DFT results

When Sc3InN (Pm-3m) at ambient pressure is measured, the volume is 17.60 Å³/atom (diffraction). According to PET-OMAD-S (machine-learned potential), antiperovskite Sc3InN (Pm-3m) (at 1.5 GPa) has a mean atomic volume of 17.0 Å³ per atom.
According to r²SCAN, Ta3Au2 (I4/mmm, no. 139) (NM calculation) has a mean atomic volume of 17.6 Å³ per atom.